{"formula": "C6 Sr1", "sg": "Pm-3m", "xc": "PET-OMat-S (machine-learned potential)", "remark": "without LO-TO splitting", "ω_max(Γ) [1/cm]": 1483, "measured": "C6 Sr1 (P63/mmc): highest zone-centre phonon 1501 cm⁻¹ (polycrystal, Raman)"}
{"formula": "Au1 Ca4 Ga1", "sg": "C2/c", "xc": "DFT-r2SCAN", "mean atomic volume [Å^3/atom]": 30.9}
{"formula": "Ba3 Ca1 Mg2", "sg": "P4/mmm", "xc": "PET-OMAD-S (machine-learned potential)", "remark": "without LO-TO splitting", "ω_max(Γ) [1/cm]": 157}
{"formula": "Mg1 O2 V1", "sg": "C2/m", "case": "[100] axis strained by +2%, remaining dimensions unchanged", "xc": "MGGAC", "magnetic moment per atom [Bohr magnetons per atom]": 0.00}
{"formula": "Ba4 Cu1 Ir2 O9", "sg": "P1", "xc": "r2SCAN+U", "ΔE_hull [meV atom⁻¹]": 0.0, "crystallographic density D_x [g/cm3]": 7.72, "E_form (SOC) [eV per atom]": -2.098}
{"formula": "beta-LiRhO2", "xc": "r2SCAN shifted to the HSE06 gap", "static refractive index n(0)": 2.36, "optical dielectric constant": 5.58, "refractive index n (λ = 589 nm)": 2.47, "Abbe value": 15, "direct absorption edge (α = 1 μm⁻¹) [eV]": 3.53, "calculated optical absorption onset relative to E_g [eV]": 0.16}
{"formula": "kagome FeGe", "xc": "DFT-PBEsol", "local spin moment on Fe [μB]": 1.39, "measured": "ordered moment 1.67 μB (hexagonal, for Fe, 4.2 K)"}
{"formula": "Cd2 Co1 Hg1 Te4", "sg": "Pmm2", "xc": "DFT-HSE06", "highest spin magnetic moment among all atomic sites [μB]": 2.516}